Ti5MoRu4 in P4/mmm by DFT-r2SCAN → density of states within about 0.2 eV of the Fermi level 0.482 states/eV per atom
GeAsSe glass (atomic ratio Ge:As:Se = 30:25:45) by r2SCAN+rVV10 (remark: a learned potential made the glass) → harmonic heat capacity (500 K) 0.321 J/(g K), harmonic heat capacity (600 K) 0.323 J/(g K)
Ba2ScGaSe5 in Cmc21 by DFT-HSE06 → calculated band gap 2.06 eV
Y3IrPdAl2Sn2 in Amm2 by DFT-r2SCAN → energy of formation -0.89 eV per atom
calcium platinum oxide (Ca4PtO6) in R-3c, calculated at 600 K by DFT-r2SCAN → frequency below which heat is carried in 100 nm grains (50%) 82 cm-1, frequency below which heat is carried in 100 nm grains (90%) 308 cm-1
Au-Ga compound Au7Ga5 in P-1 by DFT-r2SCAN → states at the Fermi level per eV per atom of its element (Au 5d) 0.080, states at the Fermi level per eV per atom of its element (Ga 4s) 0.11, states at the Fermi level per eV per atom of its element (Ga 4p) 0.26
strontium gallium phosphide (Sr3GaP3) in Cmce, (100) facet by DFT-r2SCAN → surface energy 0.51 J/m²
K0.5Ag0.5TaO3/Sr0.5Pb0.5Sn0.25Ge0.75O3 on Sr0.5Pb0.5Sn0.25Ge0.75O3(001) by a dielectric-dependent hybrid+SOC → hole barrier from the first layer into the second -0.362 eV, calculated first layer's gap 3.393 eV, calculated second layer's gap 1.960 eV
CsYMnS3 in Cmcm by r2SCAN+SOC → magnetic anisotropy constant 0.047 MJ/m³, magnetic anisotropy energy 0.048 meV per magnetic atom
vanadium tungsten oxide (V2W2O11) in R-3m by rVV10 → lowest optical phonon at the zone centre (negative if imaginary) -461.9 cm⁻¹
Sc-Fe-Pd compound Sc4FePd3 in P4/mmm by DFT-r2SCAN → resistivity times mean free path along worst axis 17.0 ×10⁻¹⁶ Ω m², spin polarisation of current 36 %
zinc zirconium nitride (ZnZr2N) in R3m by PET-OMat-S (machine-learned potential) → elastic constant C44 45.79 GPa, Poisson's ratio (Hill average) 0.275, longitudinal speed of sound in a polycrystal 5.298 km/s, transverse speed of sound in a polycrystal 2.954 km/s, elastic Debye temperature 384.8 K
GaTa4Se8 in F-43m, (210) surface by DFT-r2SCAN → surface energy 0.50 J/m²
palladium zirconium telluride (PdZrTe3) in P21/m by r2SCAN+rVV10 → mean Bader charge (Pd) -0.35 e, mean Bader charge (Zr) 1.70 e, mean Bader charge (Te) -0.45 e
tetragonal TlSe in I4/mcm by r2SCAN+rVV10 → density 8.29 g/cm³, energy above competing phases -23 meV/atom, cohesive energy 2.88 eV/atom [lab value: density = 8.2 g/cm³ (tetragonal)]
Ba2GeAs2P2 in I212121, temperature: 300 by DFT-r2SCAN → lattice thermal conductivity in its best direction at 300 K by the Boltzmann equation in r2SCAN 1.63 W/(m K), mean lattice thermal conductivity with one isotope of each element at 300 K by the Boltzmann equation in r2SCAN 1.29 W/(m K), share of the heat-carrying phonons' scattering that is by four-phonon collisions at 300 K by the Boltzmann equation in r2SCAN 8.4 %, free path beyond which half of the heat is carried at 300 K by the Boltzmann equation in r2SCAN 24.1 nm, lattice thermal conductivity along a at 300 K by the Boltzmann equation in r2SCAN 1.63 W/(m K), lattice thermal conductivity along b at 300 K by the Boltzmann equation in r2SCAN 1.18 W/(m K)
barium strontium silicide (BaSrSi4) in C2221 by DFT-r2SCAN → mean Bader charge (Ba) 1.23 e, mean Bader charge (Sr) 1.39 e, mean Bader charge (Si) -0.65 e
amorphous In91Zn9 oxide by r2SCAN+rVV10 (remark: a learned potential made the glass) → density 6.86 g/cm³
Ti-Fe-Ni compound Ti5Fe4Ni in P4/mmm by DFT-r2SCAN → volume 12.8 Å³ per atom
Nb-V compound Nb3V in Cmcm by DFT-PBEsol → lowest optical phonon at the zone centre (negative if imaginary) 102.7 cm⁻¹, electron-phonon coupling constant λ 1.488, electrons' mean free path at 300 K 1.834 nm
MgSe2O5 (magnesium diselenite) in Pbcn, fluorine atom occupying an oxygen lattice site (F_O), on the 8d position, fractional coordinates 0.19, 0.21, 0.16 by DD-RSH-CAM → transition level above valence band (+1/0) 2.99 eV, transition level below conduction band (+1/0) 2.83 eV, transition level above valence band (0/-1) 3.69 eV, transition level below conduction band (0/-1) 2.14 eV
scandium copper silicide (Sc3CuSi3) in C2/m by DFT-r2SCAN → colour CIELAB (L*) 75, colour CIELAB (a*) -1, colour CIELAB (b*) 0.00, colour CIELAB (C*) 1
cubic VRh3(100) grown on orthorhombic Y3TaO7(010) by r2SCAN+rVV10 → shortest distance across 1.72 Å, interface dipole 0.757 eV
Cs2TcI2Br4 in I4/mmm by r2SCAN+rVV10 → field gradient Vzz (Br) 31.6 ×10²¹ V/m², field gradient's asymmetry (Br) 0.03, quadrupole coupling size (Br) 236 MHz, highest NQR line (Br) 118 MHz
Y-Ru-Cu compound YRuCu in Imma, +1% biaxial strain parallel to (001) by DFT-r2SCAN → lattice constant a 5.133 Å, lattice constant b 5.203 Å, lattice constant c 7.684 Å, density 8.207 g/cm³, mean distance to the nearest neighbour 2.736 Å, shortest distance from Ru to its first shell of neighbours 2.601 Å
Hf2TaSSe5, neutral hafnium vacancy (V_Hf) (next to 2 S and 4 Se) in a sheet, supercell size: 27 atoms by DFT-r2SCAN → height between the outermost atoms 3.196 Å, mean outward shift of the defect site's first shell of neighbours 0.042 Å, largest shift of a host atom 0.214 Å
orthorhombic HfGe2(010) grown on cubic CdF2(111), coincidence cell 3 by r2SCAN+rVV10 → shortest distance across 1.94 Å, interface dipole -0.756 eV
CdHf2Mo in P4/mmm by PET-MAD-S 1.6 (machine-learned potential) → volume 19.9 Å³ per atom
lead yttrium fluoride (PbYF5) in C2/c by r2SCAN shifted to the HSE06 gap+SOC → refractive index at 589 nm (at 41° from a) 1.73, refractive index at 589 nm (along b) 1.74, refractive index at 589 nm (at 44° from c) 1.75
gamma-calcium metaphosphate in Cc by TASK → calculated excess of the least direct gap over the band gap in TASK 0.11 eV
NaInO2 (sodium indate) in R-3m, uniaxial strain ε = -2.4% along [1-100] by AM05 → calculated band gap 2.12 eV [lab value: unstrained NaInO2 (R-3m): band gap = 3.85 eV (powder, diffuse reflectance)]
dysprosium aluminum chloride (DyAl3Cl12) in P3112 by r2SCAN+rVV10 → hole mass (in the ab plane) 30 m_e